Simulation summary

Q: What does DFT (r2SCAN) give for Ni₃Fe₅Y₂B₂ (P6mm, #183)?
A: The mean Bader basin volume (Y) is 14.3 Å³, the mean Bader basin volume (Fe) is 13.5 Å³, the mean Bader basin volume (Ni) is 13.4 Å³ and the mean Bader basin volume (B) is 9.1 Å³.

Q: What does r2SCAN+DMFT at 600 K with a fixed double counting give for Mn4Ir2H11 (P1) (double counting: fixed, bands: r2scan, kelvin: 600)?
A: The magnetic ions' share of the states at the poorer edge of the gap by DMFT, taken as 0 if there is no gap or a wide band sets it is 0.00 % and the mean lasting moment of the Mn atoms by DMFT is 4.05 μB.

Task: estimate the r2SCAN+rVV10 result for RhNiTe₄ (C2/m, #12).
Answer: states at the Fermi level 0.37 per eV per atom

Q: What does r2SCAN+rVV10 give for hexagonal WSe₂(0001) grown on β-Ag₂MoO₄(111)?
A: The work of separation is 0.536 J/m², the shortest distance across is 2.49 Å and the interface dipole is -1.81 eV.

When BeO2H2 (P212121) is measured, the refractive index is 1.544 (behoite (β), mean or single listed index).
Q: What does r2SCAN shifted to the HSE06 gap give for BeO₂H₂ (P2₁2₁2₁, #19)?
A: The refractive index at 589 nm (along a) is 1.54, the refractive index at 589 nm (along b) is 1.54 and the refractive index at 589 nm (along c) is 1.53.

Q: What does DFT (r2SCAN) give for Cu₂BaO₃ (Cmmm, #65)?
A: The calculated least direct gap is 1.21 eV.

Q: What does revTPSS give for a chlorine substitutional on sulfur (Cl_S) (site 1 of 8) in SnZr₂HfS₈ (P3m1, #156) (on 1 of 24 sublattice sites) (remark: doubtful: it includes the strain energy of another functional's geometry)?
A: The substitution energy is -0.03 eV.

Task: estimate the r2SCAN+rVV10 result for Sc₂S₃ (P3̄m1, #164).
Answer: isochoric specific heat at 298 K 0.598 J/(g K)

Task: estimate the DFT (r2SCAN) result for NbNiB3 (Cmcm).
Answer: net moment 0.04 μB/atom

Task: estimate the vdW-DF-cx result for Rh₂TiY (P4/mmm, #123).
Answer: volume 16.9 Å³/atom

Q: What does DFT (r2SCAN) give for GaZn₂Au₄Ca (R3̄m, #166)?
A: The quadrupole coupling size (Zn) is 18.5 MHz, the highest NQR line (Zn) is 5.54 MHz, the field gradient Vzz (Ga) is 2.40 ×10²¹ V/m², the field gradient's asymmetry (Ga) is 0.00, the quadrupole coupling size (Ga) is 9.93 MHz and the highest NQR line (Ga) is 4.97 MHz.

Experiment gives C11H8N2 (Fdd2) a volume of 10.32 Å³/atom (153 K, diffraction).
Task: estimate the r2SCAN+rVV10 result for C₁₁H₈N₂ (Fdd2, #43).
Answer: volume 9.8 Å³/atom

Task: estimate the r2SCAN+rVV10 result for rock-salt NdN(100) grown on rock-salt TmN(100).
Answer: work of separation 0.88 J/m², shortest distance across 2.53 Å and interface dipole -0.09 eV

Task: estimate the r2SCAN+rVV10 with HSE06 band edges result for a thulium substitutional on antimony (Tm_Sb) in SbAsTeSe₂ (R3m, #160) (under the most favorable growth conditions for the defect).
Answer: formation energy with Fermi level at valence band top (charge 0) 0.15 eV

Task: estimate the r2SCAN+rVV10 result for SnIn₂ZnAs₄(1 0 1) surface (I4̄2m, #121) (terminated by half a layer of Zn, with As beneath).
Answer: mean surface energy 0.90 J/m², filled surface states above valence top 0.40 eV and mean tensile surface stress averaged over directions 0.2 N/m

Q: What does r2SCAN+rVV10 give for Fm-3m PaN(111) on R-3m NaRhO2(0001)?
A: The shortest distance across is 2.46 Å and the interface dipole is 2.26 eV.

Task: estimate the DFT (r2SCAN) result for Ti2VPdN (P4/mmm).
Answer: reflectance (450 nm) 53 %, reflectance (550 nm) 56 %, reflectance (633 nm) 57 % and reflectance (650 nm) 57 %

Task: estimate the DFT (r2SCAN) result for Re₂W₃Ba₈O₂₄ (R3̄m, #166) (remark: has imaginary modes; may be too low, without LO-TO splitting).
Answer: highest phonon frequency 932 cm-1

Q: What does rev-vdW-DF2 give for Mg2Ga2O2Se3 (P-3m1)?
A: The volume is 18.7 Å³/atom.

Q: What does DFT (r2SCAN) give for In₃Ag₄Sc₂ (P3̄m1, #164)?
A: The colour CIELAB (L*) is 79, the colour CIELAB (a*) is -1, the colour CIELAB (b*) is 3 and the colour CIELAB (C*) is 3.

Task: estimate the r2SCAN+U result for Ba2Y2Mn4O11 (Cmmm).
Answer: gap slope with pressure -7.5 meV/GPa, calculated gap slope with log volume 1.12 eV, calculated least direct gap slope with log volume 0.90 eV, log moment slope with log volume 0.21 and hydrostatic bulk modulus 148 GPa

Task: estimate the DFT (r2SCAN) result for Zr2CuP (Amm2).
Answer: electrons per atom (filled shells, Zr 4d) 3.2, band centre from the Fermi level (filled shells, Zr 4d) -2.08 eV, electrons per atom (filled shells, Cu 3d) 9.6, band centre from the Fermi level (filled shells, Cu 3d) -3.78 eV, electrons per atom (filled shells, P 3p) 3.9 and band centre from the Fermi level (filled shells, P 3p) -4.34 eV

Task: estimate the DFT (r2SCAN) result for Ni5ZnS (P4/mmm).
Answer: width of hyperbolic range 0.00 eV and mean interband ε2 from 800 to 2500 nm 62

Q: What does MACE-MPA-0 (machine-learned potential) give for TiAg₃NaS₄ (P4̄3m, #215)?
A: The longitudinal speed of sound in a polycrystal is 3.291 km/s, the transverse speed of sound in a polycrystal is 1.608 km/s and the elastic Debye temperature is 183.5 K.

Task: estimate the r2SCAN with HSE06 band edges result for AuCu on ZnO(000-1) (remark: this method failed its lab check).
Answer: electron barrier 0.33 eV and hole barrier 2.17 eV

Q: What does DFT (r2SCAN) give for Rb₂LiLaB₂O₆(1 0 2̄) surface (P2₁/c, #14) (Li-terminated, with O beneath, from the bulk band edges)?
A: The surface electron affinity is 0.05 eV.

Q: What does DFT (r2SCAN) give for Ni2ZrAl (Fm-3m)?
A: The electron phonon coupling lambda is 1.04, the three lowest branches share of lambda is 77 %, the superconducting temperature is 6.3 K, the superconducting temperature anisotropic is 6.6 K, the superconducting temperature by McMillan's formula is 6.4 K and the superconducting temperature by Allen and Dynes formula is 6.9 K.

Task: estimate the hybrid DFT (HSE06) result for In6WO12 (R-3).
Answer: calculated band gap 3.71 eV

Q: What does r2SCAN with HSE06 band edges give for a CaIn/a-ZrO₂ stack (remark: a learned potential made the glass; doubtful)?
A: The hole barrier is 4.351 eV.

Task: estimate the r2SCAN+rVV10 result for Ru₂MnSe₅ (Cmc2₁, #36).
Answer: density 7.52 g/cm³, energy above competing phases 53 meV/atom, cohesive energy 4.39 eV/atom and states at Fermi level 0.02 per eV per atom

Task: estimate the DFT (r2SCAN) result for the 193Ir Mössbauer spectrum of Rh2IrO6 (Pnnm).
Answer: isomer shift against Ir metal (Ir) -0.22 mm/s

Q: What does DFT (r2SCAN) give for Mg₅La₃ (Cmmm, #65)?
A: The mean Bader charge (La) is 0.58 e and the mean Bader charge (Mg) is -0.35 e.